Computed values

| crystal | symmetry | system | experiment | theory | remark | result |
|---|---|---|---|---|---|---|
| Cl3CuLa3 | Pm-3m | - | - | r²SCAN+rVV10 | - | E_form -1.69 eV atom⁻¹ |
| Cs2Th2S5 | Cmce | - | - | r²SCAN+rVV10 | - | average Bader volume per Cs atom 36.8 Å³; average Bader volume per Th atom 20.2 Å³; average Bader volume per S atom 29.3 Å³ |
| B6O18RhSr6Y (3-2-12) surface | R-3 | terminated by O over O, O and O | - | r2SCAN | - | surface formation energy 1.03 J/m² |
| CsRhTe2 | R-3m | - | - | LDA | - | electron effective mass m* 0.18 m₀ |
| calcia | - | - | formation enthalpy -635.1 kJ/mol (cubic, 298 K) | r2SCAN | - | E_form -3.25 eV atom⁻¹ |
| YAsTe | Pnma | - | - | HSE06 + SOC | - | intrinsic Seebeck coefficient at 300 K with DOS scattering -97 μV/K; intrinsic Seebeck coefficient at 600 K with DOS scattering -93 μV/K; intrinsic Seebeck coefficient at 900 K with DOS scattering -91 μV/K |
| Be3HgS7Zn3 | R3m | - | - | SevenNet-0 (machine-learned potential) | - | E_form -0.73 eV atom⁻¹ |
| double perovskite CrFeLa2O6 | P21/c | - | - | r²SCAN+U | - | C44 98.1 GPa; C55 95.7 GPa; C66 88.1 GPa; C15 3.2 GPa; C25 1.7 GPa; C35 -4.2 GPa |
| N3ScW | P21/m | point defect Zr_{Sc}, at the chemical potentials of the host's decomposition phases | - | r²SCAN with HSE06 band edges | further charges may be stable | defect formation energy at mid-gap -0.59 eV |
| Ce2Na3NpS6 | C2/m | - | - | r2SCAN | - | average Bader charge of Na 0.87 e; average Bader charge of Ce 1.86 e; average Bader charge of Np 1.90 e; average Bader charge of S -1.37 e |
| Cl2I2Ta | Immm | point defect v_{I}, Wyckoff 4j, x = 0.5, y = 0, z = 0.19 | - | r²SCAN+rVV10 with HSE06 band edges | further charges may be stable | zero-phonon line (ZPL) for hole capture at q = 0 1.52 eV; reorganization energy for hole capture by the q = 0 defect 0.18 eV; mean phonon energy of the q → q + 1 hole-capture transition with q = 0 26 meV; Huang–Rhys factor S (lower bound, hole capture, q = 0) 6.8; classical barrier ΔEb for non-radiative hole capture in the 0 charge state 2.53 eV; free-to-bound emission peak (radiative hole capture, initial q = 0) 1.34 eV |
| BaBi3Rh | I4mm | - | - | r²SCAN+rVV10 | - | shortest Rh–Bi distance 2.67 Å; shortest Ba–Rh distance 3.59 Å |
| HfGeO4 | Cmmm | -1.2% biaxial strain in the (100) plane | unstrained HfGeO4 (I41/a): volume 10.34 Å³/atom (diffraction) | r2SCAN | - | atomic volume 10.7 Å3/atom |
| wurtzite gallium(III) phosphide | P63mc | biaxially strained by +0.5% in the (11-20) plane | unstrained GaP (F-43m): volume 20.24 Å³/atom (diffraction) | PBEsol | - | atomic volume 20.2 Å3/atom |
| ordered Ba0.5Sr0.5Au | Amm2 | - | - | r2SCAN | - | C11 56.3 GPa; C12 33.2 GPa; C13 28.7 GPa; C22 54.0 GPa; C23 23.6 GPa; C33 57.2 GPa |
| As4La2Sn | P-4m2 | - | - | r²SCAN+rVV10 | - | L* (CIELAB colour) 68; color coordinate a* 1; CIELAB b* -5; C*ab 5 |
| Cl2Cs2ORb2 | I4/mmm | - | - | r²SCAN+rVV10 | - | calculated Eg 1.16 eV |
| MoxW1−xSe2 (x = 0.5)/MoSSe bilayer | - | - | - | r²SCAN+rVV10 | - | interlayer binding energy per unit area 17.5 meV Å⁻²; interlayer distance 3.54 Å; interface dipole Δ 0.0135 eV |
| BiNa2Rb | Pmmn | point defect H_{i} | - | the study of a defect (r²SCAN+rVV10, against HSE06's band edges) | - | ΔEf of the defect at midgap under optimal growth conditions for its formation 0.95 eV |
| half-Heusler FeSbV | - | - | - | r2SCAN | without LO-TO splitting | highest Γ-point phonon frequency 248 cm-1 |
| La5NiSn2 | Pbam | - | - | r2SCAN | - | density of states at the Fermi level 0.67 per eV per atom |
| film of RbDyO2(10-14) on copper indium sulfide (101) | - | - | - | r²SCAN+rVV10 | - | work of separation 0.577 J/m²; minimum distance across the interface d_min 2.03 Å; interface dipole Δ -1.69 eV |
| Ca3MoN8Ta3 | R-3m | - | - | r2SCAN | - | E_form -1.24 eV atom⁻¹ |
| BaCuGa | P-1 | - | - | r²SCAN+rVV10 | - | magnetic moment per atom 0.12 Bohr magnetons per atom |
| BPbZr | R-3m | - | - | PBEsol | - | shear elastic modulus 49 GPa; modulus of elasticity in tension 123 GPa |
| Li2CdGeSe4 | I-42m | - | - | MGGAC | - | electron effective mass m* 0.44 m₀ |
| Au3Se4Ta | Imm2 | - | - | LDA | doubtful: it includes the strain energy of another functional's geometry | E_form 0.12 eV atom⁻¹ |
| CrNb | Pm-3m | - | - | r2SCAN | - | real relative permittivity (n² − k²) at 633 nm 14; optical dielectric constant (imaginary part, 633 nm) 31 |
| calcium ferrite-type MgAl2O4 | Pnma | holes | - | r²SCAN + SOC | - | maximum S²σ/τ at 300 K 22 ×10¹⁰ W/(m K² s); maximum S²σ/τ at 600 K 34 ×10¹⁰ W/(m K² s); maximum S²σ/τ at 900 K 38 ×10¹⁰ W/(m K² s) |
| LaO6PdSb | P312 | - | - | r2SCAN | - | shear elastic modulus 55 GPa; modulus of elasticity in tension 146 GPa |
| Ag5BiSeS3 | P21 | - | - | r²SCAN+rVV10 | - | ρ_calc 7.51 g cm⁻³ |
| ternary skutterudite Ge3Rh2S3 | - | - | - | G₀W₀@r²SCAN (with r²SCAN's spin-orbit coupling added) | - | calculated smallest direct gap from G0W0 with spin-orbit coupling 1.43 eV; calculated energy of the minimum direct gap above Eg in G₀W₀ with SO coupling 0.26 eV |